## CoS2 (pyrite, Pa-3, 12 atoms per cell)
Experimental results
volume of the unit cell: 169.5 Å³

## NbCl4 (C2/m, Z = 4, diffraction)
Experimental results
volume of the unit cell: 491.4 Å³

## LuAl10Os2 (Cmcm, 52 atoms per cell, 293 K, diffraction)
Experimental results
volume of the unit cell: 841 Å³

## Th (alpha, fcc, Cu type, Fm-3m, 4 atoms per cell, 298 K, van Arkel-de Boer metal)
Experimental results
volume of the unit cell: 131.4 Å³

## Sm3InN (cubic, Pm-3m, Z = 1)
Experimental results
volume of the unit cell: 118.2 Å³

## Y3MoB7 (Cmcm, Z = 4, X-ray diffraction)
Experimental results
volume of the unit cell: 526.5 Å³

## GaCuP2Cl4 (Ccce, 64 atoms per cell, 100 K, diffraction)
Experimental results
volume of the unit cell: 1575 Å³

## Ba5Ta4O15 (5H, P-3m1, 24 atoms per cell)
Experimental results
volume of the unit cell: 341.5 Å³

## H3C2Cl3 (P21/c, 32 atoms per cell, 100 K, diffraction)
Experimental results
volume of the unit cell: 499.5 Å³

## Ti4Ni4Si7 (Co4Zr4Ge7 type, I4/mmm, Z = 4)
Experimental results
volume of the unit cell: 782 Å³

## TlHoS2 (alpha-NaFeO2 type, R-3m, hexagonal axes, Z = 3)
Experimental results
volume of the unit cell: 317.5 Å³

## MoB (Bg, I41/amd, Z = 8)
Experimental results
volume of the unit cell: 165.5 Å³

## YbHg (Pm-3m, Z = 1, diffraction)
Experimental results
volume of the unit cell: 52.1 Å³

## BaGa4 (I4/mmm, Z = 2, diffraction)
Experimental results
volume of the unit cell: 224.8 Å³

## TiTe3O8 (Ia-3, 96 atoms per cell, diffraction)
Experimental results
volume of the unit cell: 1315 Å³

## PbVO3 (P4mm, Z = 1, single crystal, single-crystal X-ray diffraction)
Experimental results
volume of the unit cell: 67.25 Å³

## RuAs (orthorhombic Pnma, metallic phase, Pnma, Z = 4, single crystal, 293 K, Pnma setting, single-crystal X-ray diffraction)
Experimental results
volume of the unit cell: 120.5 Å³

## Ba8CoNb6O24 (8H perovskite, P-3m1, 39 atoms per cell)
Experimental results
volume of the unit cell: 548.5 Å³

## NH4MoIO6 (Pna21, Z = 4, 296 K, diffraction)
Experimental results
volume of the unit cell: 584.7 Å³

## LiMgPO4 (Pnma, 28 atoms per cell, diffraction)
Experimental results
volume of the unit cell: 281.3 Å³

## Ni3In2Se2 (R-3m, hexagonal axes, Z = 3, powder X-ray diffraction)
Experimental results
volume of the unit cell: 360.8 Å³

## Mg(AlH4)2 (trigonal, P-3m1, 11 atoms per cell)
Experimental results
volume of the unit cell: 136.8 Å³

## Na3B5SO8 (P21/c, Z = 4, diffraction)
Experimental results
volume of the unit cell: 776.4 Å³

## VSe2 (1T, P-3m1, 3 atoms per cell)
Experimental results
volume of the unit cell: 59.48 Å³

## LiDyS2 (R-3m, hexagonal axes, Z = 3)
Experimental results
volume of the unit cell: 242.9 Å³

## CuS (covelline, P63/mmc, 12 atoms per cell)
Experimental results
volume of the unit cell: 206.2 Å³

## ZnF2 (rutile, P42/mnm, 6 atoms per cell, diffraction)
Experimental results
volume of the unit cell: 69.35 Å³

## Cu2HgI4 (I-42m, Z = 2, diffraction)
Experimental results
volume of the unit cell: 454.4 Å³

## FeH4C3O5 (Pc, Z = 4, 296 K, diffraction)
Experimental results
volume of the unit cell: 541.5 Å³

## BiCuSeO (ZrCuSiAs-type tetragonal, P4/nmm, Z = 2, ceramic, 300 K, XRD Rietveld refinement)
Experimental results
volume of the unit cell: 137.5 Å³

## CaC6O10N14H16 (P-1, Z = 1, 116 K, diffraction)
Experimental results
volume of the unit cell: 495.4 Å³

## KVOPO4 (Pna21, 64 atoms per cell, 10 K, Pna21 setting, neutron powder diffraction)
Experimental results
volume of the unit cell: 851.5 Å³